VZrC₂ (R3̄m)
functional: GGA-PBEsol
phonon-induced electrical resistivity parallel to the basal plane at 300 K: 43.27 μΩ-cm
ρc (phonon-limited, 300 K): 27.72 μΩ-cm
λ: 0.657
electron mean free path at 300 K: 3.343 nm

AlTi₂C MAX phase
functional: r²SCAN
phonon-induced electrical resistivity parallel to the basal plane at 300 K: 8.397 μΩ-cm
ρc (phonon-limited, 300 K): 32.25 μΩ-cm
λ: 0.162
electron mean free path at 300 K: 15.67 nm
observed: resistivity = 23 μΩ cm (300 K), resistivity = 36 μΩ cm (211 MAX phase, 300 K)

phi-In₂Ag, pressurized to 4 GPa
functional: GGA-PBEsol
phonon-induced electrical resistivity parallel to the basal plane at 300 K: 7.801 μΩ-cm
ρc (phonon-limited, 300 K): 8.541 μΩ-cm
λ: 0.517
electron mean free path at 300 K: 12.08 nm

TiHfB₂ (P4/mmm), lattice fixed to that of HfTiC₂
functional: GGA-PBEsol
phonon-induced electrical resistivity parallel to the basal plane at 300 K: 7.655 μΩ-cm
ρc (phonon-limited, 300 K): 7.439 μΩ-cm
λ: 0.436
electron mean free path at 300 K: 8.644 nm

IrRu₃ (P6̄m2)
functional: GGA-PBEsol
phonon-induced electrical resistivity parallel to the basal plane at 300 K: 7.067 μΩ-cm
ρc (phonon-limited, 300 K): 8.208 μΩ-cm
λ: 0.403
electron mean free path at 300 K: 7.776 nm

CuRh (P3m1)
functional: GGA-PBEsol
phonon-induced electrical resistivity parallel to the basal plane at 300 K: 10.85 μΩ-cm
ρc (phonon-limited, 300 K): 13.35 μΩ-cm
λ: 0.313
electron mean free path at 300 K: 7.180 nm

bcc V, under uniaxial strain of +0.5% in the [001] direction
functional: GGA-PBEsol
phonon-induced electrical resistivity parallel to the basal plane at 300 K: 23.87 μΩ-cm
ρc (phonon-limited, 300 K): 24.04 μΩ-cm
electron mean free path at 300 K: 1.614 nm
observed: unstrained V (bcc, Im-3m): resistivity = 20 μΩ cm (300 K), resistivity = 20.1 μΩ cm (300 K, recommended, pure, corrected for thermal expansion)

anti-NiAs-type NbN, pressurized to 4 GPa
functional: GGA-PBEsol
phonon-induced electrical resistivity parallel to the basal plane at 300 K: 14.96 μΩ-cm
ρc (phonon-limited, 300 K): 12.24 μΩ-cm
λ: 0.184
electron mean free path at 300 K: 16.10 nm
observed: NbN (Fm-3m) at ambient pressure: electron–phonon coupling constant = 0.906 (by McMillan's formula); NbN (cubic, Fm-3m) at ambient pressure: resistivity = 58 μΩ cm; NbN (fcc, Fm-3m) at ambient pressure: resistivity = 78 μΩ cm

hcp Mg (P63/mmc)
functional: GGA-PBEsol
phonon-induced electrical resistivity parallel to the basal plane at 300 K: 3.951 μΩ-cm
ρc (phonon-limited, 300 K): 3.383 μΩ-cm
λ: 0.238
electron mean free path at 300 K: 26.33 nm
observed: resistivity = 4.5 μΩ cm (hexagonal, single crystal, in the basal plane, 298 K), resistivity = 3.94 μΩ cm (single crystal, along c, 300 K), electron–phonon coupling constant = 0.28 (point-contact (transport-like) lambda, free-electron model, point-contact spectroscopy)

C15 Zn₂Hf (Fd3̄m), (001) biaxial strain, ε = +1.6%
functional: r²SCAN
phonon-induced electrical resistivity parallel to the basal plane at 300 K: 57.10 μΩ-cm
ρc (phonon-limited, 300 K): 65.56 μΩ-cm
λ: 0.757
electron mean free path at 300 K: 2.031 nm

SnAuLu (P6₃mc)
functional: GGA-PBEsol
remark: doubtful
phonon-induced electrical resistivity parallel to the basal plane at 300 K: 26.46 μΩ-cm
ρc (phonon-limited, 300 K): 76.56 μΩ-cm
λ: 0.119
electron mean free path at 300 K: 22.45 nm

hexagonal ReB₂, pressurized to 16 GPa
functional: r²SCAN
phonon-induced electrical resistivity parallel to the basal plane at 300 K: 10.63 μΩ-cm
ρc (phonon-limited, 300 K): 2.466 μΩ-cm
λ: 0.218
electron mean free path at 300 K: 20.38 nm

Pt2Si (I4/mmm), at 2 GPa
functional: GGA-PBEsol
phonon-induced electrical resistivity parallel to the basal plane at 300 K: 4.593 μΩ-cm
ρc (phonon-limited, 300 K): 3.423 μΩ-cm
λ: 0.263
electron mean free path at 300 K: 36.84 nm
observed: Pt2Si (I4/mmm): resistivity = 35.2 μΩ cm (film, 295 K, four-point probe)

hcp Cd
functional: r²SCAN
phonon-induced electrical resistivity parallel to the basal plane at 300 K: 11.77 μΩ-cm
ρc (phonon-limited, 300 K): 19.36 μΩ-cm
λ: 0.816
electron mean free path at 300 K: 9.746 nm
observed: resistivity = 6.8 μΩ cm (in the basal plane, 298 K), resistivity = 7.79 μΩ cm (single crystal, along c, at normal temperature), electron–phonon coupling constant = 0.4 (empirical, from tunnelling, Tc and specific heat)

Nb₂C (P3̄m1)
functional: r²SCAN
phonon-induced electrical resistivity parallel to the basal plane at 300 K: 24.51 μΩ-cm
ρc (phonon-limited, 300 K): 20.34 μΩ-cm
λ: 0.206
electron mean free path at 300 K: 13.00 nm
observed: Nb2C (hcp, P63/mmc): resistivity = 65 μΩ cm (298 K)

MoTa (P4/mmm), (3,3) superlattice
functional: GGA-PBEsol
phonon-induced electrical resistivity parallel to the basal plane at 300 K: 6.161 μΩ-cm
ρc (phonon-limited, 300 K): 9.862 μΩ-cm
λ: 0.321
electron mean free path at 300 K: 12.60 nm

NiAs-type NiSb
functional: GGA-PBEsol
phonon-induced electrical resistivity parallel to the basal plane at 300 K: 8.099 μΩ-cm
ρc (phonon-limited, 300 K): 10.52 μΩ-cm
λ: 0.288
electron mean free path at 300 K: 11.99 nm

nickeline (NiAs) (P63/mmc), +2% biaxial strain in the (0001) plane, other dimensions held
functional: GGA-PBEsol
phonon-induced electrical resistivity parallel to the basal plane at 300 K: 18.93 μΩ-cm
ρc (phonon-limited, 300 K): 21.49 μΩ-cm
λ: 0.654
electron mean free path at 300 K: 4.590 nm
observed: unstrained NiAs (P63/mmc): resistivity = 34 μΩ cm (powder, 300 K, four-lead); unstrained NiAs (niccolite, P63/mmc): resistivity = 200 μΩ cm (natural mineral sample)

TiAg (P-3m1)
functional: r²SCAN
phonon-induced electrical resistivity parallel to the basal plane at 300 K: 116.3 μΩ-cm
ρc (phonon-limited, 300 K): 101.3 μΩ-cm
λ: 0.622
electron mean free path at 300 K: 1.991 nm

In₂Ca (P6₃/mmc)
functional: GGA-PBEsol
phonon-induced electrical resistivity parallel to the basal plane at 300 K: 21.21 μΩ-cm
ρc (phonon-limited, 300 K): 48.43 μΩ-cm
λ: 0.143
electron mean free path at 300 K: 22.61 nm

D022 Ga₃Nb
functional: GGA-PBEsol
phonon-induced electrical resistivity parallel to the basal plane at 300 K: 24.37 μΩ-cm
ρc (phonon-limited, 300 K): 22.97 μΩ-cm
λ: 0.120
electron mean free path at 300 K: 25.39 nm

CaCu5-type Cu₅La
functional: r²SCAN
phonon-induced electrical resistivity parallel to the basal plane at 300 K: 34.22 μΩ-cm
ρc (phonon-limited, 300 K): 14.86 μΩ-cm
λ: 0.504
electron mean free path at 300 K: 5.025 nm

rock-salt TiN (Fm3̄m), uniaxial strain ∥ [001]: +3.6%, transverse dimensions constant
functional: GGA-PBEsol
phonon-induced electrical resistivity parallel to the basal plane at 300 K: 15.88 μΩ-cm
ρc (phonon-limited, 300 K): 26.10 μΩ-cm
λ: 0.816
electron mean free path at 300 K: 3.480 nm
observed: unstrained TiN (Fm-3m): resistivity = 22 μΩ cm (298 K); unstrained TiN (face-centred cubic, Fm-3m): resistivity = 25 μΩ cm (298 K)

Mo₂TaCN₂ (P6̄m2)
functional: r²SCAN
phonon-induced electrical resistivity parallel to the basal plane at 300 K: 17.10 μΩ-cm
ρc (phonon-limited, 300 K): 15.14 μΩ-cm
λ: 0.308
electron mean free path at 300 K: 9.444 nm

CuSrP (P6₃/mmc)
functional: GGA-PBEsol
remark: doubtful
phonon-induced electrical resistivity parallel to the basal plane at 300 K: 56.49 μΩ-cm
ρc (phonon-limited, 300 K): 263.4 μΩ-cm
λ: 0.141
electron mean free path at 300 K: 12.38 nm

MoNb₂N₃ (P6̄m2)
functional: r²SCAN
phonon-induced electrical resistivity parallel to the basal plane at 300 K: 49.55 μΩ-cm
ρc (phonon-limited, 300 K): 59.34 μΩ-cm
λ: 1.343
electron mean free path at 300 K: 4.188 nm

shandite Sn₂Ni₃S₂, uniaxial strain ∥ [0001]: +2.4%, transverse dimensions constant
functional: GGA-PBEsol
phonon-induced electrical resistivity parallel to the basal plane at 300 K: 44.48 μΩ-cm
ρc (phonon-limited, 300 K): 91.78 μΩ-cm
λ: 0.470
electron mean free path at 300 K: 4.847 nm
observed: unstrained Sn2Ni3S2 (R-3m): resistivity = 40 μΩ cm (polycrystal, 98% dense, 300 K, Linseis LSR3-800)

AlB2-type TaB2 (P6/mmm)
functional: GGA-PBEsol
phonon-induced electrical resistivity parallel to the basal plane at 300 K: 9.556 μΩ-cm
ρc (phonon-limited, 300 K): 9.450 μΩ-cm
λ: 0.865
electron mean free path at 300 K: 6.614 nm
observed: resistivity = 33 μΩ cm (298 K), resistivity = 14 μΩ cm

Hf₂Ge (I4/mcm), (001) biaxial strain, ε = +1.2%
functional: GGA-PBEsol
remark: doubtful
phonon-induced electrical resistivity parallel to the basal plane at 300 K: 40.54 μΩ-cm
ρc (phonon-limited, 300 K): 16.55 μΩ-cm
λ: 0.306
electron mean free path at 300 K: 8.605 nm
observed: unstrained Hf2Ge (I4/mcm): resistivity = 40 μΩ cm (polycrystal, 293 K, four-probe)

AlB2-type MgB₂, uniaxial strain ∥ [0001]: +1.6%, transverse dimensions constant
functional: GGA-PBEsol
phonon-induced electrical resistivity parallel to the basal plane at 300 K: 6.382 μΩ-cm
ρc (phonon-limited, 300 K): 6.299 μΩ-cm
λ: 0.612
electron mean free path at 300 K: 18.37 nm
observed: unstrained MgB2 (AlB2 type, P6/mmm): resistivity = 8 μΩ cm (273 K); unstrained MgB2 (P6/mmm): resistivity = 16 μΩ cm (single crystal, 270 K, approximate), electron–phonon coupling constant = 0.9 (by McMillan's formula, from measured Tc and average phonon energy, mu* = 0.1 assumed)

In (I4/mmm)
functional: r²SCAN
phonon-induced electrical resistivity parallel to the basal plane at 300 K: 10.07 μΩ-cm
ρc (phonon-limited, 300 K): 10.69 μΩ-cm
λ: 1.233
electron mean free path at 300 K: 7.292 nm
observed: resistivity = 8.33 μΩ cm (in the basal plane, 298 K), resistivity = 8 μΩ cm (tetragonal, single crystal, along c, 298 K), electron–phonon coupling constant = 0.805 (inversion of superconducting tunnelling spectra)

AlB2-type ScB₂ (P6/mmm)
functional: GGA-PBEsol
phonon-induced electrical resistivity parallel to the basal plane at 300 K: 7.466 μΩ-cm
ρc (phonon-limited, 300 K): 8.694 μΩ-cm
λ: 0.303
electron mean free path at 300 K: 13.82 nm
observed: resistivity = 15 μΩ cm (295 K), resistivity = 55 μΩ cm (293 K, approximate, read from a figure)